Compound	Symmetry	System	Functional	Remark	Result	observed
VRuN	P4/nmm, No. 129	-	revTPSS	-	DOS within ~0.2 eV of E_F 0.763 states/eV per atom	-
CrSe2	-	sheet, two layers, parallel, Se over Cr	DFT-LDA	-	DOS within ~0.2 eV of E_F 0.819 states/eV per atom; electron spin polarization in an energy window around E_F 84.61 %; largest local spin magnetic moment μ_spin 2.292 Bohr magnetons	-
BaRh2B2	I4/mmm, No. 139	-	r2SCAN meta-GGA	-	crystallographic density D_x 6.93 g/cm³; decomposition energy ΔE_d (compound minus competing phases) -44 meV/atom; cohesive energy of the solid 5.64 eV atom⁻¹; DOS at the Fermi level 0.22 per eV per atom	-
LiScBr4	P2, No. 3	-	r2SCAN+rVV10	-	heat of formation -1.86 eV atom⁻¹	-
ZrGa2Al	Fm-3m, No. 225	-	SevenNet-l3i5 (machine-learned potential)	-	lowest q = 0 optical phonon frequency ν_opt (minus sign if imaginary) -52.60 cm⁻¹	-
CdSe	Fm-3m	-	GGA-PBEsol	-	volume per atom 22.4 Å3/atom	CdSe (P63mc): volume = 28.05 Å³/atom (diffraction)
NbIr	P4/mmm, No. 123	-	GGA-PBEsol	-	Θ_D (elastic) 369.6 K	-
zinc-blende CdTe	F-43m	at 1.5 GPa	Stillinger-Weber (force field)	-	volume per atom 32.8 Å3/atom	CdTe (F-43m) at ambient pressure: volume = 34.01 Å³/atom (diffraction)
Cu2ZnSiTe4	I-42m, No. 121	-	HSE06+D3	-	calculated E_g^dir 1.31 eV; crystallographic density D_x 5.95 g/cm³; decomposition energy ΔE_d (compound minus competing phases) -6 meV/atom	band gap = 1.47 eV (tetragonal), density = 5.77 g/cm³ (stannite, 300 K, X-ray)
TiWN2	P-6m2, No. 187	-	GGA-PBEsol	-	lowest q = 0 optical phonon frequency ν_opt (minus sign if imaginary) 227.8 cm⁻¹	-
calcium azide (Ca(N3)2)	Ccce, No. 68	-	r2SCAN meta-GGA	-	heat of formation -0.15 eV atom⁻¹	Ca(N3)2 (Fddd): formation enthalpy = 46.15 kJ/mol (thermochemical measurement)
CsZnN	Cmcm, No. 63	-	r2SCAN meta-GGA	-	crystallographic density D_x 3.89 g/cm³; decomposition energy ΔE_d (compound minus competing phases) 62 meV/atom; cohesive energy of the solid 2.39 eV atom⁻¹	-
Nb3Al	Immm	on the lattice of Mo3Al	GGA-PBEsol	-	DOS within ~0.2 eV of E_F 0.970 states/eV per atom; average electron speed at the Fermi level 3.532 10⁵ m/s; polarization-averaged intraband plasma energy 5.487 eV; bulk resistivity × MFP, directional mean 7.057 10⁻¹⁶ Ω m²	-
Li-doped (10^19 cm⁻³) CuInSe2 alloyed with 30% CuGaSe2 and grown at 650 °C with an anion share of 1 and a Cu share of 0.75	-	-	HSE with 33% exact exchange	a lower limit	log₁₀(solubility/cm⁻³) 21.50	-
FrFeSn2O6	P-1, No. 2	-	r2SCAN meta-GGA	-	net spin moment 0.00 Bohr magnetons per atom	-
GePN3	Cc	-	r2SCAN meta-GGA	-	heat of formation -0.27 eV atom⁻¹	-
CdFe2SiN4	Pmn2_1, No. 31	-	r2SCAN meta-GGA	-	calculated E_g^dir 1.53 eV	-
Ba2MgP2	Ibam	-	r2SCAN+rVV10	-	Fröhlich α_e 1.11; binding energy of the large electron polaron 32.8 meV; dimensionless Fröhlich parameter α (holes) 1.17; Fröhlich polaron binding energy for holes 34.7 meV; average LO phonon energy 29 meV; static dielectric constant used in the polaron calculation 19.9	-
Cs2Sn5Xe3S10	P-1, No. 2	-	r2SCAN meta-GGA	-	volume per atom 29.2 Å3/atom	-
BaMg2Sb2	I4/mmm, No. 139	-	r2SCAN, of the electrons alone, at long wavelengths	-	optical index n 3.182; birefringence magnitude 0.200	-
α-germanium selenide	Pnma, No. 62	-	r2SCAN+rVV10	-	static dielectric constant κ 19.1	-
SiPCl	R3m, No. 160	-	r2SCAN+rVV10	-	volume per atom 22.6 Å3/atom	-
wurtzite InAs	P63mc	(10-10) surface, 3.7 Å film	r2SCAN meta-GGA	-	calculated smallest direct gap 1.719 eV	InAs (wurtzite, P63mc): band gap = 0.48 eV (nanostructure, 10 K, polarized photocurrent spectroscopy)
In2GaN3	Cm	-0.5% biaxial strain in the (010) plane	GGA-PBEsol	-	volume per atom 13.9 Å3/atom	-